o-TbMnO3; revTPSS (remark: 4f moments left out); Mn spin moment: 3.06 μ_B; vs lab value: ordered moment 3.9 μB (single crystal, for Mn, 15 K, neutron diffraction)